CuAu (space group P2₁3, no. 198) was studied in PET-MAD-S 1.6 (machine-learned potential), where its volume equals 15.0 Å³ per atom. In the lab, CuAu (P4/mmm) shows a volume of 14.39 Å³/atom (diffraction).
Within r2SCAN, Mo₂TiN₄ (space group Pnnm, no. 58) is found to have a volume of 10.5 Å³ per atom.
Within r2SCAN, SrMgZnAl2 (space group Imm2) is found to have a volume of 22.7 Å³ per atom.
CuPd2O3 (space group Cccm) was studied in r2SCAN+rVV10, where its volume equals 11.7 Å³ per atom.